At the r²SCAN level, LuAgSSe [R-3m] (under biaxial strain of +3% in the (11-20) plane, other dimensions fixed) (remark: without LO-TO splitting) shows a highest zone-center phonon frequency of 282 cm-1.
According to r²SCAN, Ti2CoIr3 [R-3m] (remark: doubtful: the cells may be in different spin or electronic states, so their differences needn't come from the stated change; without LO-TO splitting) has a highest zone-center phonon frequency of 333 cm-1.
According to r²SCAN, double perovskite Ba2CaMoO6 (remark: has imaginary modes; without LO-TO splitting) has a highest zone-center phonon frequency of 811 cm-1. In the lab, it shows a highest zone-centre phonon of 802 cm⁻¹ (powder, Raman).
At the rVV10 level, titanium nitride bromide [R-3m] (remark: without LO-TO splitting) shows a highest zone-center phonon frequency of 592 cm-1.
At the r2SCAN+rVV10 level, AgCuPSe4 [I-4] (remark: without LO-TO splitting) shows a highest zone-center phonon frequency of 408 cm-1.
According to rVV10, MoSSe [Cm] (biaxially strained by +1.5% in the (100) plane) (remark: without LO-TO splitting) has a highest zone-center phonon frequency of 403 cm-1. Experimentally, MoSSe (P3m1) has a highest zone-centre phonon of 442 cm⁻¹ (film, 1 layer, 10 K, Raman).
According to r²SCAN, Sr2PdH4 [Pnma] (remark: without LO-TO splitting) has a highest zone-center phonon frequency of 1483 cm-1.
At the r²SCAN level, chopinite magnesium phosphate [P21/c] (remark: without LO-TO splitting) shows a highest zone-center phonon frequency of 1170 cm-1.